| crystal | space group | case | theory | remark | result | experiment |
|---|---|---|---|---|---|---|
| Nd4Al2O9 | P21/c | - | HSE06 | 4f levels left out | calculated electronic band gap 5.58 eV | - |
| CaSc2Ga6 | P6/mmm | - | r2SCAN | - | imaginary part of the interband dielectric function at 0.5 eV 35; imaginary part of the interband dielectric function at 0.75 eV 26; imaginary part of the interband dielectric function at 1 eV 23; imaginary part of the interband dielectric function at 1.25 eV 20; imaginary part of the interband dielectric function at 1.5 eV 18; imaginary part of the interband dielectric function at 2 eV 26 | - |
| YAgAl | P31m | neutral Y vacancy (V_Y), 54 atoms per supercell, pure elements as reference | PET-OMat-S (machine-learned potential) | - | formation energy 2.65 eV | - |
| MnTaO3F | P-1 | - | r2SCAN+U | - | E_hull 44 meV atom⁻¹; density ρ 6.48 g/cc; DFT+SOC formation energy -2.943 eV per atom | - |
| (001)-oriented ordered CdSnSb0.5P1.5 surface | C2 | - | r2SCAN | - | surface ionization potential (IP) 4.73 eV | - |
| Ca6Mg5Al | Immm | - | r2SCAN | - | calculated electronic band gap 0.00 eV | - |
| AgFeCl5 | C2/c | (01-1) surface | r2SCAN+rVV10 | - | surface energy 0.21 J/m2 | - |
| Ca3CdO4 | Pm-3m | - | r2SCAN+D3(BJ) | - | directionally averaged hole effective mass (harmonic mean) 0.844 m_e; ΔH_mix relative to CaO (Fm-3m) and CdO (Fm-3m) -9.694 meV atom⁻¹ | - |
| alpha-quartz germanium oxide | - | Y-H pair (Y_Ge–H_i) | PBE0 | the host may rearrange around Y_Ge–H_i(+2); Y_Ge can rearrange into a lower defect; the host may rearrange around Y_Ge(+1) | binding energy (Y_Ge^+1 + H_i^+1 -> (Y_Ge-H_i)^+2, isolated defects minus complex) 0.69 eV | - |
| Sr2ZnO2I2 | C2/m | - | AM05 | - | lowest optical phonon frequency at Γ (imaginary shown as negative) 52.36 cm⁻¹ | - |
| Sc2ZrAs | Cmcm | - | r2SCAN | - | formation energy -0.73 eV per atom | - |
| ordered Ba0.75Ca0.25Zn2 | P3m1 | - | r2SCAN | - | real part of the dielectric constant at a wavelength of 633 nm -2.8; optical dielectric constant (imaginary part, 633 nm) 21 | - |
| (11-21)-oriented ordered CdTe0.2Se0.8 surface | P3m1 | - | r2SCAN+rVV10 | - | surface energy 0.45 J/m2 | - |
| SrCo2GeP | I4mm | - | PBEsol | - | lowest optical phonon frequency at Γ (imaginary shown as negative) 129.0 cm⁻¹; ab-plane electron-phonon resistivity at 300 K 25.43 uOhm cm; c-axis electron-phonon resistivity at 300 K 29.61 uOhm cm; EPC constant λ 0.308; electronic mean free path ℓ at 300 K 6.219 nm | - |
| Yb4Mg3H14 | P-62m | (20-21) surface, ending in 4 H (out of 5 H) over H and, on the other side, ending in H (out of 5 H) over H | r2SCAN | - | mean direction-averaged surface stress (tensile positive) 1.0 N/m | - |
| Ni6SiAs | P4/mmm | - | r2SCAN | - | electric field gradient Vzz at Si -0.56 ×10²¹ V/m²; EFG asymmetry parameter η at the Si site 0.00; electric field gradient Vzz at As 2.71 ×10²¹ V/m²; EFG asymmetry parameter η at the As site 0.00; absolute value of eQV_zz/h at the arsenic nucleus 20.4 MHz; highest ν_NQR(As) 10.2 MHz | - |
| strontium gallium sulfide | Cccm | - | r2SCAN | - | E_hull 14 meV atom⁻¹; cohesive energy (E_coh) 4.12 eV per atom; density ρ 3.53 g/cc | - |
| cobalt digermanide | I4/mcm | - | r2SCAN | the magnetic order is undecided | largest site-resolved magnetic moment 0.28 μ_B; saturation magnetisation μ_0M_s 0.00 T; abs(P(EF)) 0.00 %; energy of the lowest non-ferromagnetic order relative to the ferromagnetic state -1 meV per magnetic atom | - |
| bismuthinite (Bi2S3) | Pnma | - | HSE06+D3(BJ) | - | calculated electronic band gap 2.04 eV | band gap 1.26 eV (orthorhombic, indirect) |
| PrFeSb3 | Pbcm | - | r2SCAN | - | praseodymium 5d density of states at the Fermi energy per eV per praseodymium atom 0.24; iron 3d density of states at the Fermi energy per eV per iron atom 0.77; antimony 5s density of states at the Fermi energy per eV per antimony atom 0.029; antimony 5p density of states at the Fermi energy per eV per antimony atom 0.23 | - |
| CdGa4P4S | R3m | holes | r2SCAN+SOC | - | Seebeck coefficient (1e+18 cm⁻³ doping, 300 K) 481 μV K⁻¹; Seebeck coefficient (1e+19 cm⁻³ doping, 300 K) 290 μV K⁻¹; Seebeck coefficient (1e+20 cm⁻³ doping, 300 K) 128 μV K⁻¹; Seebeck coefficient (1e+21 cm⁻³ doping, 300 K) 40 μV K⁻¹ | - |
| rock-salt calcia | - | (111) biaxial strain, ε = -0.8% | r2SCAN+D3(BJ)-ATM | - | cell volume per atom 13.5 Å3/atom | unstrained CaO (Fm-3m): volume 13.97 Å³/atom (293 K, diffraction) |
| Y4GaSbTe2 | P2/m | - | r2SCAN+rVV10 | - | electric field gradient Vzz at Ga 4.75 ×10²¹ V/m²; EFG asymmetry parameter η at the Ga site 0.11; absolute value of eQV_zz/h at the gallium nucleus 19.6 MHz; highest ν_NQR(Ga) 9.84 MHz; electric field gradient Vzz at Sb 2.06 ×10²¹ V/m²; EFG asymmetry parameter η at the Sb site 0.01 | - |
| melt-quenched amorphous SiMgOxNy (Si:Mg = 77:23, O:N = 32:68) | - | - | r2SCAN+rVV10 | a learned potential made the glass | high-frequency relative permittivity (ε∞) 3.55; static dielectric constant ε0 8.67 | - |
| Ba2InBi2 | Cmc21 | - | r2SCAN+rVV10 | - | occupied Bi 6s band centre relative to EF -10.81 eV; number of electrons in occupied 6p states per Bi atom 4.3; occupied Bi 6p band centre relative to EF -2.16 eV | - |
| Ti2WAl2 | C2/m | 15 GPa | HSE06 | - | DOS within ~0.2 eV of EF 0.452 states/eV per atom | - |
| BaSrAgGe3 | Fmmm | - | r2SCAN | - | electric field gradient Vzz at Ba 3.53 ×10²¹ V/m²; EFG asymmetry parameter η at the Ba site 0.14; absolute value of eQV_zz/h at the barium nucleus 20.1 MHz; highest ν_NQR(Ba) 10.1 MHz; electric field gradient Vzz at Sr 0.25 ×10²¹ V/m²; EFG asymmetry parameter η at the Sr site 0.46 | - |
| Ta3C2P | P63/mmc | - | r2SCAN | - | tantalum 5d density of states at the Fermi energy per eV per tantalum atom 0.51; carbon 2p density of states at the Fermi energy per eV per carbon atom 0.13; phosphorus 3p density of states at the Fermi energy per eV per phosphorus atom 0.16 | - |
| tetragonal SiS2 | I-42d | Co on Si's site, in the growth that favours it most | r2SCAN with HSE06 band edges | - | formation energy (EF = Eg/2) 1.26 eV | - |
| Y2Rh3PtGe4 | P-4m2 | - | r2SCAN | - | cell volume per atom 17.6 Å3/atom | - |
| Tl2CaCuCl6 | P4/mmm | - | HSE06 | - | magnitude of the largest Cu magnetic moment within atomic spheres 0.70 μ_B | - |
| LiZnSn | F-43m | - | SCAN+rVV10 | - | cell volume per atom 18.6 Å3/atom | - |